Calculated properties

[HSE06] RbZn4Sb3O12 (space group R3): calculated smallest direct gap = 3.85 eV, calculated band-gap energy (incl. SOC) = 3.65 eV, calculated min. direct gap (incl. SOC) = 3.85 eV
[the study of a defect (r2SCAN, along one configuration coordinate)] α-silicon nitride (space group P31c), Sc(Si) center: full width at half-maximum (FWHM) of the defect-related PL band at room temperature = 0.60 eV, Huang–Rhys parameter S of the defect center = 7.5
[PBEsol] CsH₃Sr (space group Pm-3m), uniaxial strain ∥ [001]: -1%: theoretical density = 3.377 g/cc, mean nearest-neighbour (NN) spacing = 2.589 Å, shortest Cs–neighbor distance in the first coordination shell = 3.381 Å, longest center-to-vertex distance in the Cs coordination polyhedron = 3.400 Å, mean strain normal to the load axis = 0.134 %
[r2SCAN+U] CeSc3(BO3)4 (space group R32): distance between the nearest boron and oxygen atoms = 1.37 Å, distance between the nearest scandium and oxygen atoms = 2.06 Å, distance between the nearest cerium and oxygen atoms = 2.46 Å
[r2SCAN] Sr2SnO(PO4)2 (space group C2/c): electron effective mass m_e* at 9° to [101] = 0.58 m_e, electron effective mass m_e* at 4° to [10−1] = 0.69 m_e, b-axis electron effective mass = 0.91 m_e
[PBEsol] CaGeO3 perovskite (space group Pnma): cell volume per atom = 10.4 Å³ per atom [measured: volume = 10.32 Å³/atom (diffraction)]
[HSE06] a-LaHfO (atomic ratio La:Hf:O = 18.2:18.2:63.6), Naᵢ center (remark: this method failed its lab check; a learned potential made the glass; the carrier often lies away from the defect): σ[ε(+1/0)] over sites, level referenced to the VBM = 0.22 eV
[r2SCAN] AgMg₄Rh₃ (space group R-3m): C11 = 197 GPa, C12 = 77.2 GPa, C13 = 63.9 GPa, C33 = 211 GPa, C44 = 49.2 GPa, C14 = -13.5 GPa
[r2SCAN+U] MgZnNiTi3O9 (space group P3), at 600 K: κ_L along a = 3.2 W/mK, κ_L along b = 3.2 W/mK, lattice part of the thermal conductivity along c = 3.4 W/mK
[r2SCAN] CuMgNi₂ (space group I4/mmm): L* (CIELAB colour) = 79, redness (a*) = 1, b* coordinate in CIELAB colour space = 4, colour coordinate C* (CIELAB) = 4
[r2SCAN] HfPd₉Sc₂ (space group P4/mmm): average DOS within approximately ±0.4 eV of the Fermi level = 0.502 states/eV per atom
[r2SCAN with spin–orbit coupling] Ag₂CuO₆Se₂ (space group C2/m): spin magnetization = 0.07 T
[r2SCAN+U] Mo₃O₈Zn₂ (space group P6₃mc), O(1s) photoemission peak: binding energy E_B (E_VBM = 0) = 529.16 eV
[r2SCAN] Zr6NbN8 (space group Amm2), no spin: cell volume per atom = 12.5 Å³ per atom
[PBEsol+DMFT] HfZr2CoNi2Al3 (space group Amm2), -2% biaxial strain in the (001) plane: largest persistent d-electron local moment in the paramagnet = 0.151 μB, maximum instantaneous local moment of a d shell = 1.353 μB, quasiparticle mass enhancement factor m*/m_b = 1.126
[PBEsol] L12 Pt3Ag (space group Pm-3m), Mo substituting for Pt, 1 in 24: average DOS within approximately ±0.4 eV of the Fermi level = 0.801 states/eV per atom
[PBEsol] BeCaSSe (space group P3m1): frequency of the lowest Γ-point optical mode (negative values denote imaginary frequencies) = 52.15 cm^-1
[r2SCAN+rVV10 with HSE06 band edges] lithium aluminum telluride (space group I-42d), F(Te) center: unpaired-electron count n_unp at a net charge of +1 = 0.00, unpaired-electron count n_unp at a net charge of 0 = 1, unpaired-electron count n_unp at a net charge of -1 = 0.00
[r2SCAN] NbPd₂V (space group P4/mmm): V quadrupolar coupling magnitude = 3.44 MHz, highest-frequency V NQR line = 0.735 MHz, electric field gradient (EFG) V_zz at palladium nuclei = -0.97 ×10²¹ V/m², EFG asymmetry (Pd) = 0.61, Pd quadrupolar coupling magnitude = 15.4 MHz, highest-frequency Pd NQR line = 4.35 MHz
[r2SCAN] AsCoCu (space group P4/nmm): cell volume per atom = 13.1 Å³ per atom
[r2SCAN] CoIrRhTa (space group Pmmm): distance between the nearest cobalt and iridium atoms = 2.68 Å, distance between the nearest tantalum and rhodium atoms = 2.68 Å
[PET-MAD-S 1.6+D3(BJ) (machine-learned potential)] BeMg₃S₂Se₂ (space group R3m): E_form = -1.42 eV per atom
[HISS] Pt₂Si₃Y₃ (space group Cmcm): average DOS within approximately ±0.4 eV of the Fermi level = 0.218 states/eV per atom
[HSE06+D3] Al₄Ga₄SSe₇ (space group P3m1): calculated band gap = 1.95 eV
[r2SCAN] Hf₂MnZr (space group P4/mmm): Im ε_inter at ħω = 3 eV = 12, Im ε_inter at ħω = 5 eV = 8.7
[r2SCAN+rVV10] HgO₄Os (space group C2/c), 189Os Mössbauer spectrum: Os isomer shift relative to a ¹⁸⁹Ir source = -3.17 mm/s
[r2SCAN] RbOsF6 (space group R-3), on the lattice of KOsF6: net spin moment = 0.38 Bohr magnetons per atom
[r2SCAN] Rh₄Sb (space group I4/m): total DOS at the Fermi energy calculated with SOC = 1.18 per eV per atom
[r2SCAN with spin–orbit coupling] lithium hafnate (space group C2/c), conduction electrons: S (900 K, doping 1e+18 cm⁻³) = -676 μV/K, S (900 K, doping 1e+19 cm⁻³) = -478 μV/K, S (900 K, doping 1e+20 cm⁻³) = -289 μV/K, S (900 K, doping 1e+21 cm⁻³) = -133 μV/K
[r2SCAN+rVV10] Fm-3m YH2(111) on F-43m GaN(111)A: minimum distance across the interface d_min = 1.75 Å, interfacial dipole = -3.15 eV
[PET-OMAD-S (machine-learned potential)] AlHfN₆Zr₄ (space group C2/m), biaxial ε_∥ = +1%, (001) plane: cell volume per atom = 12.7 Å³ per atom
[r2SCAN+rVV10 shifted to the HSE06 gap] SnSr₄Te₅ (space group I4/mmm): calculated onset–gap separation (E_onset − E_gap) = 0.00 eV, energy at which direct absorption first reaches 10 per micrometre = 1.55 eV, optical absorption coefficient for vertical transitions at a wavelength of 589 nm = 34 per μm, ideal solar conversion efficiency of a 0.5 micron thick PV cell without phonon-assisted absorption = 32.6 %